{"formula": "Sc3O", "sg": "P63/mcm", "xc": "PBEsol", "bulk modulus [GPa]": 86}
{"formula": "orthorhombic BiZnInS4", "sg": "Imma", "xc": "r²SCAN", "field gradient Vzz (Bi) [×10²¹ V/m²]": -3.48, "field gradient's asymmetry (Bi)": 0.07, "quadrupole coupling size (Bi) [MHz]": 35.5, "highest NQR line (Bi) [MHz]": 5.92, "field gradient Vzz (Zn) [×10²¹ V/m²]": 0.27, "field gradient's asymmetry (Zn)": 0.86}
{"formula": "monoclinic Ag2MoO5", "sg": "C2/c", "xc": "HSE06", "sizes of the largest moments within atomic spheres (O) [μB]": 0.43, "sizes of the largest moments within atomic spheres (Ag) [μB]": 0.40}
{"formula": "trigonal Cd2Ga2S5", "sg": "P-3m1", "xc": "BEEF-vdW", "mean electron effective mass [m_e]": 0.17}
{"formula": "C3H6AuIN2S", "sg": "P21/c", "xc": "r2SCAN+rVV10 shifted to the HSE06 gap", "refractive index at long wavelengths": 2.04, "electronic permittivity": 4.18, "refractive index at 589 nm": 2.14, "birefringence at long wavelengths": 0.132, "birefringence at 589 nm": 0.169, "Abbe number": 15}
{"formula": "tetragonal HfPt4Zn2In", "sg": "P4/mmm", "xc": "r²SCAN", "unscreened plasma energy of free electrons [eV]": 5.78, "least unscreened plasma energy over polarisations [eV]": 1.96, "lowest plasmon [eV]": 13.13, "sunlight absorbed by an opaque piece [%]": 41, "daylight through a 10 nm film [%]": 24, "width of hyperbolic range [eV]": 0.00}
{"formula": "rhombohedral silicon phosphide", "sg": "R3m", "xc": "B1WC", "calculated band gap [eV]": 0.95, "measured": "SiP (Cmc21): band gap = 1.71 eV"}
{"formula": "triclinic Ca2ZrMoO6", "sg": "P-1", "xc": "r2SCAN+U", "electrons per atom (filled shells, Zr 4d)": 1.9, "band centre from the valence band top (filled shells, Zr 4d) [eV]": -4.51, "electrons per atom (filled shells, Mo 4d)": 3.7, "band centre from the valence band top (filled shells, Mo 4d) [eV]": -3.86, "electrons per atom (filled shells, O 2p)": 5.1, "band centre from the valence band top (filled shells, O 2p) [eV]": -3.54}
{"formula": "orthorhombic strontium germanate", "sg": "P212121", "xc": "r²SCAN", "energy above hull [meV/atom]": 38, "cohesive energy [eV/atom]": 5.32, "density [g/cm³]": 4.61, "measured": "SrGeO3 (triclinic, P-1): density = 4.47 g/cm³ (direct density measurement)"}
{"formula": "a-(SiO2)0.844(La2O3)0.069(Al2O3)0.058(B2O3)0.029", "xc": "r2SCAN+rVV10", "remark": "a learned potential made the glass", "density [g/cm³]": 2.793, "Young's modulus [GPa]": 64.650, "mean coordination of the cations": 4.234, "mean bond length [Å]": 1.788, "formation energy [eV/atom]": -3.067}
{"formula": "PbBiO(AsO4)", "sg": "C2/m", "xc": "r²SCAN", "nearest neighbours (As–O) [Å]": 1.68, "nearest neighbours (Bi–O) [Å]": 2.17, "nearest neighbours (Pb–O) [Å]": 2.47}
{"formula": "a-Si0.55Al0.24B0.21O1.06N0.476", "xc": "r²SCAN", "remark": "a learned potential made the glass", "static dielectric constant": 5.661}
{"formula": "trigonal Cs3BaPb2Cl9", "sg": "P-3m1", "xc": "r2SCAN+rVV10", "calculated band gap [eV]": 3.71}
{"formula": "monoclinic Y4Ga5Si2", "sg": "P2/m", "xc": "r²SCAN", "field gradient Vzz (Si) [×10²¹ V/m²]": -1.84, "field gradient's asymmetry (Si)": 0.41}
{"formula": "orthorhombic InTiF5", "sg": "Immm", "xc": "r2SCAN+U", "mean electron effective mass [m_e]": 5.20}
{"formula": "P-4m2 HgCdTe2(100) [zincblende (110)] on R-3c AlF3(01-12)", "xc": "r2SCAN+rVV10 with HSE06 band edges", "valence offset (film less substrate) [eV]": 7.15, "conduction offset (film less substrate) [eV]": -3.17}
{"formula": "K2TiO3", "sg": "Cmcm", "case": "Ta on Ti's site, in the growth that favours it most", "xc": "r2SCAN with HSE06 band edges", "remark": "further charges may be stable", "formation energy with Fermi level at valence band top (charge +1) [eV]": -3.56}
{"formula": "monoclinic ordered CrSn0.5Ge0.5O4", "sg": "C2/m", "xc": "r2SCAN+SOC", "orbital moments (spins along [0.80 0 1], Cr) [μB]": -0.038}
{"formula": "Co2N", "sg": "Pbcn", "xc": "r2SCAN-L", "density of states within about 0.4 eV of the Fermi level [states/eV per atom]": 1.052}
{"formula": "monoclinic AgCuGeSe3", "sg": "Cc", "case": "N(Se), site 4a at 0.37 0.07 0.63", "xc": "HSE06", "transition level above valence band (0/-1) [eV]": 0.16, "transition level below conduction band (0/-1) [eV]": 0.29}
{"formula": "tetragonal Nb2RuPdSn2", "sg": "I-42d", "case": "(001) slab, half a layer of RuPd termination above Nb2Sn2", "xc": "r²SCAN", "mean surface energy [J/m²]": 2.08, "mean tensile surface stress averaged over directions [N/m]": 2.0}
{"formula": "Ag/InGaAs2(110) Schottky junction", "xc": "r²SCAN", "interface energy [J/m²]": 0.719}
{"formula": "(NixMg1−x)2V2O7 (x = 0.25)", "sg": "P21/c", "case": "random alloy", "xc": "r2SCAN+U", "density [g/cm³]": 3.64, "volume above Vegard's law [%]": -0.1}
{"formula": "trigonal MgLu2C2", "sg": "P-3m1", "xc": "PBEsol", "lowest optical phonon at the zone centre (negative if imaginary) [cm⁻¹]": 145.2}
{"formula": "tetragonal ordered CuAl0.5Ga0.5Se2", "sg": "I-4", "xc": "HSE06", "calculated smallest direct gap [eV]": 1.817, "median energy of the optical transitions [eV]": 6.224}
{"formula": "crystalline Os3Zr/a-ZrO2 gate stack, with 4.5 interfacial O atoms per nm²", "xc": "r2SCAN with HSE06 band edges", "remark": "a learned potential made the glass; doubtful", "hole barrier [eV]": 3.598}
{"formula": "rhombohedral Cs3Ag3P2", "sg": "R-3m", "xc": "r2SCAN+rVV10", "net magnetic moment [μB/atom]": 0.00}
{"formula": "thiospinel nickel cobalt sulfide", "xc": "r²SCAN", "rms displacement along one axis at 298 K (Ni) [Å]": 0.071, "rms displacement along one axis at 298 K (Co) [Å]": 0.068, "rms displacement along one axis at 298 K (S) [Å]": 0.070}
{"formula": "NaGdPdO3", "sg": "C2/m", "xc": "r²SCAN", "hole mass (along c) [m_e]": 0.49, "hole mass (along b) [m_e]": 2.9}
{"formula": "triclinic Ag3BiSb2S6", "sg": "P-1", "xc": "r²SCAN", "field gradient Vzz (Bi) [×10²¹ V/m²]": -14.0, "field gradient's asymmetry (Bi)": 0.52, "quadrupole coupling size (Bi) [MHz]": 143, "highest NQR line (Bi) [MHz]": 23.2}
{"formula": "rhombohedral NiAg2Mn2O6", "sg": "R3", "case": "at 2 GPa", "xc": "PBEsol", "remark": "doubtful", "hole mass (harmonic mean over directions) [m_e]": 3.639}
{"formula": "tetragonal BaSr2Ti3O9", "sg": "P4/mmm", "case": "+0.5% biaxial strain in the (100) plane", "xc": "PBEsol", "calculated band gap [eV]": 1.79}